DFT results

Task: estimate the r2SCAN result for Zr2Cu (space group I4/mcm).
Answer: magnetic moment per atom 0.00 μB per atom

Task: estimate the PBE+D3(BJ) result for a 2D sheet of monoclinic SnPtS2Se2 (space group C2/m) (N = 2 layers).
Answer: VBM depth below vacuum 5.34 eV

Q: What does r2SCAN give for tetragonal K3IrO2 (space group P42/mnm)?
A: The density ρ is 4.18 g/cc, the energy relative to competing phases is 46 meV atom⁻¹ and the cohesive energy (E_coh) is 3.62 eV per atom.

Q: What does PET-OMAD-S (machine-learned potential) give for zinc-blende InP (space group F-43m)?
A: The Hill-averaged shear modulus G_H is 31.63 GPa, the isotropic Young's modulus in the Voigt–Reuss–Hill (VRH) scheme is 81.36 GPa, the C11 is 90.43 GPa, the C12 is 49.95 GPa, the C44 is 42.66 GPa and the Voigt-Reuss-Hill Poisson ratio ν_VRH is 0.286.
In experiments on it, the shear modulus is 34.3 GPa (isotropic average of measured elastic constants), the Young's modulus is 89 GPa, the C11 is 102.2 GPa (zinc blende, 300 K), the C12 is 57.6 GPa (single crystal, 298 K), the C44 is 46 GPa (single crystal, 298 K) and the Poisson's ratio is 0.37 (zincblende, single crystal, 300 K, stress and strain within (111) plane, derived from measured elastic constants, ultrasound velocity).